Calculated properties

BiTeS [C2/m] by r2SCAN+rVV10 => mean Bader charge (Bi) 1.18 e, mean Bader charge (Te) -0.30 e, mean Bader charge (S) -0.87 e
cesium zinc plutonium bromide (CsZn2PuBr8) [R-3] by r2SCAN+rVV10 => electron mass (in the ab plane) 47 m_e
KNb(PO4)2 [C2/c] by r²SCAN => volume 14.2 Å³ per atom [experiment: KNb(PO4)2 (P21/c): volume = 14.96 Å³/atom (diffraction)]
tetragonal TlSe [I4/mcm], on the r2SCAN+rVV10 structure by DD-r2SCANH => computed least direct gap 1.22 eV [experiment: smallest direct gap = 0.99 eV (in the basal plane, polarised optical measurement)]
Li3Sc2VO6 [P-1] by r2SCAN+U => volume 9.8 Å³ per atom
ilmenite-type CoTiO3, absolute temperature 600 K by r2SCAN+U => lattice thermal conductivity 4.9 W/(m K), isotopically pure lattice thermal conductivity 4.9 W/(m K), lattice thermal conductivity in 100 nm grains 3.8 W/(m K), lattice thermal diffusivity 1.3 mm²/s, isochoric heat capacity 3.71 MJ/(m³ K), heat capacity weighted anharmonic linewidth percent of frequency 5.1
magnesium hafnium nitride (MgHf3N4) [Pm-3m] by HSE => energy of formation -1.68 eV per atom
MgCd2S3 [Cmc21] by r2SCAN + SOC => valence split off energy 0.057 eV, valence spin splitting 0.00 meV, conduction spin splitting 0.00 meV
MnFeHfN3 [Pc] by r²SCAN => energy of formation -0.93 eV per atom
LuSiO [R-3m] by HSE (remark: doubtful) => mean electron mass 0.27 electron masses
P42/mnm titanium dioxide (100) with a Pbcn dimolybdenum carbide (101) overlayer, lattice match 3 by r2SCAN+rVV10 (remark: this method failed a lab check: work of separation) => work of separation 1.76 J/m²
La-Fe-Sn compound La12Fe6Sn [Im-3] by r²SCAN => electrons outside the atoms per formula unit 0.38
Ti-Mn-Ir compound TiMnIr6 [P-6m2] by SevenNet-0 (machine-learned potential) => volume 14.3 Å³ per atom
magnesium gallium selenide (Mg2Ga2Se5) [P-3m1], absolute temperature 300 K by r2SCAN+rVV10 => lattice thermal conductivity (a) 7.5 W/(m K), lattice thermal conductivity (b) 7.5 W/(m K), lattice thermal conductivity (c) 0.99 W/(m K)
palladium antimonide (Pd3Sb) [Pmmn] by r²SCAN => volume 16.2 Å³ per atom
Gd-Lu-Ti-Ir compound GdLuTi4Ir4 [P4/mmm], (1,1) superlattice by MACE-MPA-0 (machine-learned potential) => shear modulus (Hill average) 32.95 GPa, Young's modulus (Hill average) 91.38 GPa, Poisson's ratio (Hill average) 0.387, longitudinal speed of sound in a polycrystal 4.011 km/s, transverse speed of sound in a polycrystal 1.724 km/s, elastic Debye temperature 216.0 K
SiC [Cmmm], at p = 9 GPa by BEEF-vdW (remark: doubtful: the k-mesh, or the interpolation on it, may be too coarse; without LO-TO splitting) => top optical phonon 1454 cm⁻¹ [experiment: SiC (3C (zinc blende), F-43m) at ambient pressure: highest zone-centre phonon = 797.5 cm⁻¹ (292 K, FTIR reflectance)]
ZnAsSe2S [P-1], lattice parameters set to ZnPSe2S values by r2SCAN+D3(BJ) (remark: without LO-TO splitting) => top optical phonon 420 cm⁻¹
Sc5As4Te [Immm] by r²SCAN => shear modulus 58.6 GPa, Young's modulus 143 GPa, Poisson ratio 0.22, density 5.04 g/cm³, hydrostatic bulk modulus 86.4 GPa, universal anisotropy index 0.39
YB3O6 [Ibam], point defect V_O, Wyckoff site 16k, x = 0.15, y = 0.4, z = 0.15, growth conditions minimizing the defect formation energy by r2SCAN with HSE06 band edges => formation energy with Fermi level in mid gap 1.79 eV
CuIn2PS2 [I-4m2], point defect N_S by r2SCAN with HSE06 band edges (remark: further charges may be stable) => unpaired electrons (charge 0) 1, unpaired electrons (charge -1) 0.00
BiGa2Al(BO3)4 [C2], neutral point defect V_Bi, bismuth chemical potential at its upper limit by r²SCAN => defect formation energy 7.89 eV
Ir-Zn-Ga compound IrZnGa2 [Cmcm] by r²SCAN => field gradient Vzz (Zn) -9.29 ×10²¹ V/m², field gradient's asymmetry (Zn) 0.45, quadrupole coupling size (Zn) 27.4 MHz, highest NQR line (Zn) 7.92 MHz, field gradient Vzz (Ga) -6.96 ×10²¹ V/m², field gradient's asymmetry (Ga) 0.29
lithium yttrium telluride (LiYTe2) [P-3m1] by GGA-PBEsol => static permittivity 20.0
indium phosphide (110) with a titanium aluminide overlayer by r2SCAN with HSE06 band edges (remark: this method failed a lab check: a barrier's change between two contacts on one III–V crystal; this method failed a lab check: a barrier's change between two nitrides or other such compounds on Si or Ge) => electron barrier 0.24 eV, hole barrier 1.09 eV
SbAs [R-3m] by r2SCAN+rVV10 => volume 26.1 Å³ per atom
PbTaSe2 [P-6m2] by r²SCAN => band centre from the Fermi level (filled shells, Se 4p) -3.72 eV
iron indium oxide (Fe17InO24) [Imm2] by r2SCAN+U => volume 10.9 Å³ per atom
strontium iron bismuth oxide (Sr3FeBi2O9) [P-3m1] by r²SCAN => density of states within about 0.4 eV of the Fermi level 0.074 states/eV per atom, spin polarisation near the Fermi level -28.31 %, largest spin moment on one atom 3.864 μB
CuBSSe [Cc] by PBE0 => computed smallest direct gap 3.062 eV
Tl3SbS3 [R3m], Cl on S's site, in the growth that favours it most by r2SCAN+rVV10 with HSE06 band edges => formation energy with Fermi level in mid gap 0.62 eV
Y-Ru-Ga compound YRu2Ga2 [I4/mmm] by r²SCAN => reflectance (450 nm) 56 %, reflectance (550 nm) 59 %, reflectance (633 nm) 58 %, reflectance (650 nm) 58 %